Computed values

With PET-OMAD-S (machine-learned potential), we obtain for Y2CuAgSn (space group #38) a min. optical phonon freq. at Γ (imag. as negative) of 90.95 1/cm.
Calculations on CaY2Au (space group #63) with r²SCAN yield a saturation magnetization of 0.099 T and an electron spin polarisation at εF of 3 %.
With r2SCAN with HSE06 band edges, we obtain for the As_i defect in cristobalite-type boron arsenate a trap level Et − Ev (3+/5+) of 0.18 eV, a trap depth Ec − Et (3+/5+) of 6.68 eV, a trap level Et − Ev (1+/3+) of 2.32 eV, a trap depth Ec − Et (1+/3+) of 4.54 eV, a trap level Et − Ev (0/1+) of 3.41 eV and a trap depth Ec − Et (0/1+) of 3.45 eV.
With r²SCAN, we obtain for Fe2MnSb (space group Fm-3m) a magnitude of the Fe spin magnetic moment with spin-orbit coupling of 2.17 Bohr magnetons and a magnitude of the Mn spin magnetic moment with spin-orbit coupling of 3.43 Bohr magnetons.
With r²SCAN, we obtain for Yb3Sn5 (space group #63) a cell volume per atom of 26.4 Å3/atom. In the lab, it shows a volume of 26.99 Å³/atom (293 K, diffraction).
With r²SCAN, we obtain for Rb3AuPb4 (space group #59) a ν of the strongest IR band of 71 1/cm, an integrated molar absorption coefficient of the strongest IR band of 65.3 km/mol, a summed IR intensity ΣI_IR of 246 km/mol and a highest infrared-active longitudinal optical mode frequency of 127 1/cm.
With r2SCAN+rVV10, we obtain for Al5O6(BO3) (space group #36) a bulk modulus B of 176 GPa. As measured, it has a bulk modulus of 148 GPa (ceramic, 99% dense).
Calculations on Mg2Sc2MoWO8 (space group #12) (+1.5% uniaxial strain along [010]) with PET-OMat-S (machine-learned potential) (remark: not the ground state; doubtful: it relaxed to a cell whose proportions differ from the given one's by over 8%; without LO-TO splitting) yield a highest-frequency Γ mode without LO–TO splitting of 585 1/cm.
With HSE06, we obtain for the Pd_Zr defect in glassy Zr–O (33.3 at.% Zr and 66.7 at.% O) (remark: this method missed its lab check; a learned potential made the glass; only 2 of 6 sites gave a value) a standard deviation over sites of the vertical charge transition level above the VBM, charge 0 to +1 of 0.11 eV.
Calculations on SrSnF4 (space group P4/mmm) with r²SCAN yield a me* in the ab plane of 0.53 m0 and a c-axis electron effective mass of 0.51 m0.
With HSE06, we obtain for Ba2As2TeO9 (space group #2) a calculated Eg^dir of 5.14 eV, a calculated E_gap with SO coupling of 5.11 eV and a calculated smallest same-k valence-to-conduction gap with SOC of 5.11 eV.
With r²SCAN, we obtain for La8FeCo2 (space group #12) a Bader partial charge averaged over La sites of 0.55 e, a Bader partial charge averaged over Fe sites of -1.45 e and a Bader partial charge averaged over Co sites of -1.46 e.